Calculated properties

* monoclinic Sr2Ag4Zn [P21/m, no. 11]: DFT (r2SCAN) ΔHf -0.23 eV/atom
* hafnon (HfSiO4), +1.5% (001) biaxial strain: DFT (PBEsol) minimum optical phonon frequency ω_min at the Γ point (imaginary modes negative) 150.5 cm^-1, lattice thermal conductivity at room temperature, averaged over x, y and z 17.01 W m⁻¹ K⁻¹, κL perpendicular to c at room temperature 15.60 W m⁻¹ K⁻¹, lattice thermal conductivity parallel to c (300 K) 19.83 W m⁻¹ K⁻¹, average κL at room temperature (isotopically pure) 17.11 W m⁻¹ K⁻¹ [measured: unstrained HfSiO4 (I41/amd): thermal conductivity = 13.3 W/(m K) (polycrystal, 97.6% dense, 303 K, laser flash and hot disk), thermal conductivity = 11 W/(m K) (polycrystal, 295 K)]
* ErGa3 on 6H-SiC(000-1): DFT (r2SCAN) γ_int 1.35 J m-2
* amorphous SnO2–Ga2O3–ZnO (80.2 mol% SnO2, 7 mol% Ga2O3, 12.8 mol% ZnO): r²SCAN+rVV10 (remark: a learned potential made the glass) harmonic lattice specific heat CV at 100 K 0.165 J/g·K, harmonic lattice specific heat CV at 150 K 0.246 J/g·K, harmonic lattice specific heat CV at 200 K 0.310 J/g·K, harmonic lattice specific heat CV at 250 K 0.358 J/g·K, harmonic lattice specific heat CV at room temperature 0.393 J/g·K, harmonic lattice specific heat CV at 400 K 0.438 J/g·K